Calculated properties

FeMnBa2O6 (space group #123) | DFT-r2SCAN | mass per unit volume 6.59 g/cm^3 | cohesive energy E_c 5.23 eV atom⁻¹ | total density of states (TDOS) at E_F 0.154 per eV per atom
InWTi2 (space group #225) | DFT-r2SCAN | mean atomic volume 17 Å^3/atom
In2Au5Pt (space group #25) | DFT-r2SCAN | mass per unit volume 16.28 g/cm^3 | energy above the convex hull of competing phases 51 meV/atom | cohesive energy E_c 3.63 eV atom⁻¹ | total density of states (TDOS) at E_F 0.31 per eV per atom
alpha-Sn, under 2 GPa pressure | PET-OMat-S (machine-learned potential) | mean atomic volume 35 Å^3/atom; vs experiment: Sn (Fd-3m) at ambient pressure: volume 34.19 Å³/atom (diffraction)
BaSi2O2N2 (space group #36) | DFT-r2SCAN | mass per unit volume 4.53 g/cm^3 | energy above the convex hull of competing phases -5 meV/atom | cohesive energy E_c 6.09 eV atom⁻¹
CrMoCl6 (space group P-31m) | DFT-HSE06 | magnetic moment 0.0 μ_B/atom
MoTiCN (space group #160) | DFT-r2SCAN | mean atomic volume 10 Å^3/atom
Ca7Cr2O10 (space group C2/m) | the learned potential PET-OMATPES, at its own relaxed structure and not DFT's | mean atomic volume of the MLFF-optimized structure 12.98 Å^3/atom | MLIP formation energy (MLIP-relaxed structures) -2.881 eV atom⁻¹ | ML-potential decomposition energy (negative if stable, all structures relaxed with the same potential) 142 meV/atom
Na2Al2O7B2 (space group #147) | r2SCAN+rVV10 | magnetic moment 0.0 μ_B/atom
Fe3(HPO4)2(OH)5·2H2O (space group #1) | r2SCAN+U+rVV10 | E_form -1.6 eV atom⁻¹
CsRbK2Pt2 (space group P-3m1) | r2SCAN+rVV10 | shear modulus μ 11.1 GPa | Young's modulus 28.2 GPa
PtHfSi (space group #62) | HSE03 | calculated energy band gap 0.0 eV
GaMn2LiO6 (space group #146) | r2SCAN+U | calculated direct band gap 2.48 eV
FeRe2O8 (space group C2/m) | r2SCAN+U | mass per unit volume 5.12 g/cm^3 | energy above the convex hull of competing phases -35 meV/atom
CaGe2 (space group #166), lattice parameters set to CaSi2 values | DFT-PBEsol | mean nearest-neighbour distance 2.649 Å | average nearest-neighbor distance at the 3-coordinate Ge site 2.470 Å
NaPCO (space group #160) | vdW-DF-C09 (remark: without LO-TO splitting) | top zone-centre optical mode 1753 cm-1
ordered Zr0.5Ti0.5Se2 (space group #10), two-dimensional crystal, 1 layer thick | DFT (LDA) | cleaving energy 0.3 J/m^2
Cs2GeTe3 (space group C2/m) | r2SCAN+rVV10 | mass per unit volume 4.54 g/cm^3 | energy above the convex hull of competing phases 14 meV/atom | cohesive energy E_c 2.99 eV atom⁻¹
CsCuO (space group Cmcm) | r2SCAN+rVV10 | mass per unit volume 4.67 g/cm^3 | energy above the convex hull of competing phases -48 meV/atom | cohesive energy E_c 3.68 eV atom⁻¹
MoSeBr3 (space group C2/m) | r2SCAN+rVV10 | calculated energy band gap 0.9 eV
Co2S (space group #225) | DFT-PBE | mass per unit volume 7.34 g/cm^3 | energy above the convex hull of competing phases 148 meV/atom | cohesive energy E_c 4.56 eV atom⁻¹ | total density of states (TDOS) at E_F 0.95 per eV per atom
Ga3CoSm2 (space group #25) | DFT-r2SCAN | mass per unit volume 7.71 g/cm^3 | energy above the convex hull of competing phases 110 meV/atom | total density of states (TDOS) at E_F 0.71 per eV per atom
rock-salt LaS (space group #225), (001)-plane biaxial strain: -2% | DFT-r2SCAN | e-ph resistivity at 300 K (I ∥ ab) 15.16 μΩ-cm | 300 K lattice-scattering resistivity along c 18.14 μΩ-cm | electron-phonon coupling parameter 0.420 | mean free path of electrons at 300 K 7.262 nm; vs experiment: unstrained LaS (NaCl type, Fm-3m): resistivity 30 μΩ cm; unstrained LaS (cubic, Fm-3m): resistivity 25 μΩ cm
Cs2Sn2O3 (space group C2/c) | r2SCAN with spin-orbit coupling | spin splitting at the top of the valence band with the r2SCAN meta-GGA 0.000 meV | α_R (VBM, r2SCAN) 0.00 eV Å | r²SCAN spin-splitting energy ΔE at the CBM 0.000 meV | Rashba coupling strength α_R at the bottom of the conduction band in r2SCAN 0.00 eV Å | valence-band-edge valley splitting calculated with r²SCAN 0.000 meV
TiCsBr3 (space group #194) | DFT-PBE | magnetic moment 0.0 μ_B/atom
Ge2ICl3 (space group Pm) | r2SCAN+rVV10 with independent particles and HSE06's gap, where absorption reaches 1 per μm | E(α = 1 μm⁻¹) 3.34 eV
Al4In3P3As4 (space group #160), uniaxial ε_[0001] = +1.6%, ε_⊥ = 0 | PET-OMat-S (machine-learned potential) | E_strained − E_unstrained 2.469 meV/atom | applied uniaxial stress (σ > 0 for tension) 1.968 GPa
Al3P2As (space group #44) | PET-MAD-S 1.6 (machine-learned potential) | Hill shear modulus 45.04 GPa | E_Hill 112.6 GPa | ν_H 0.250 | empirically estimated Vickers hardness 6.801 GPa | isotropic aggregate V_P 6.907 km s⁻¹ | S-wave velocity of the polycrystalline material 3.988 km s⁻¹
CdTl2SiTe4 (space group #121) | r2SCAN+rVV10 | mass per unit volume 6.99 g/cm^3 | energy above the convex hull of competing phases -20 meV/atom | cohesive energy E_c 2.96 eV atom⁻¹; vs experiment: density 7.075 g/cm³ (tetragonal, X-ray density)
rock-salt BaS (space group Fm-3m) | DFT-r2SCAN (remark: without LO-TO splitting) | top zone-centre optical mode 146 cm-1; vs experiment: highest zone-centre phonon 150 cm⁻¹ (infrared reflection TO mode)
CdY2O2Br4 (space group #11) | DFT-HSE06 | calculated energy band gap 4.2 eV
SnZnTe5 (space group #82), gap: own, wavelength: 589, thickness: 500 | r2SCAN+rVV10 with independent particles and r2SCAN+rVV10's gap, where absorption reaches 1 per μm | E(α = 1 μm⁻¹) 1.04 eV